Computed values

Q: What does r²SCAN give for Cs$_2$RbGdF$_6$ (Fm$\bar{3}$m, cubic)?
A: The net magnetization is 0.35 T.

Task: estimate the r²SCAN result for BaSr$_3$Zn (C2/m, monoclinic).
Answer: net magnetization 0.039 T and spin polarization ratio at the Fermi level -20 %

Q: What does r²SCAN give for La$_4$FeSi (P$\bar{1}$, triclinic)?
A: The net magnetization is 0.12 T and the spin polarization ratio at the Fermi level is 3 %.

Task: estimate the r²SCAN result for Hf$_3$NbCo$_8$ (R3m, rhombohedral).
Answer: net magnetization 0.67 T and spin polarization ratio at the Fermi level 29 %

Q: What does r²SCAN give for Fe$_2$Pd$_5$ (C2/c, monoclinic)?
A: The net magnetization is 0.96 T and the spin polarization ratio at the Fermi level is -66 %.

Task: estimate the r²SCAN result for MnNi$_2$Au (P4/mmm, tetragonal).
Answer: net magnetization 1.18 T and spin polarization ratio at the Fermi level -58 %

Q: What does r²SCAN give for FePt3 (P63/mmc)?
A: The net magnetization is 0.98 T and the spin polarization ratio at the Fermi level is -27 %.
Experiment gives Fe0.25Pt0.75 (alloy, Fm-3m) a saturation moment per atom of 0.94 μB (4.2 K, magnetization).

Q: What does r²SCAN give for Ba2EuReO6 (I4/m)?
A: The net magnetization is 0.61 T and the spin polarization ratio at the Fermi level is 100 %.